C38H52N2S2 (No. 2) was studied in rVV10 (remark: doubtful: the cell isn't fully relaxed), where its computed band gap equals 1.7 eV.
Within HSE06 hybrid DFT, NaCu6InO8 (No. 200) is found to have a computed band gap of 2.5 eV.
Within sX-LDA, SrAuP (P63/mmc) is found to have a computed band gap of 0.0 eV.
Within r2SCAN meta-GGA, AgO (P42/nbc) is found to have a computed band gap of 0.0 eV. When AgO (P21/c) is measured, the band gap is 1.1 eV (upper end of a quoted experimental range).
Within HSE06 with spin-orbit coupling, cadmium thioindate (No. 227) (single point on the r2SCAN geometry) is found to have a computed band gap of 2.2 eV. When it is measured, the band gap is 2.3 eV (spinel).
Within r2SCANh, zinc metasilicate (No. 61) is found to have a computed band gap of 5.2 eV.
Within HISS, Ra2SrCaBr8 (No. 12) is found to have a computed band gap of 5.6 eV.
Within r2SCAN meta-GGA, AgIn2Cl7 (No. 166) is found to have a computed band gap of 0.6 eV.
Within HSE06 hybrid DFT, AgAuTeSe3 (No. 11) is found to have a computed band gap of 0.0 eV.
Within DFT (PBEsol), an AgInZrTe3(010) slab (No. 11) (6.1 Å thick film) is found to have a computed band gap of 0.0 eV.
BeIBr (No. 46) was studied in r2SCAN+rVV10, where its computed band gap equals 4.9 eV.
CeCuF5 (C2/c) was studied in HSE06 hybrid DFT, where its computed band gap equals 1.0 eV.
Within HSE06 hybrid DFT, perovskite neodymium orthochromite (remark: 4f levels left out) is found to have a computed band gap of 4.4 eV. Experimentally, it has an optical gap of 3.1 eV (at room temperature, from a Tauc plot of absorption, on a polycrystal).
Within HSE06 hybrid DFT, beryllium selenide (No. 136) is found to have a computed band gap of 3.7 eV. As measured, BeSe (adamantine, F-43m) has a band gap of 4.3 eV (300 K).
SnZnSSe (No. 160) was studied in HSE06@PBE, where its computed band gap equals 1.0 eV.
Within DFT (PBEsol), Cs2KMoBr4Cl2 (No. 139) is found to have a computed band gap of 1.2 eV.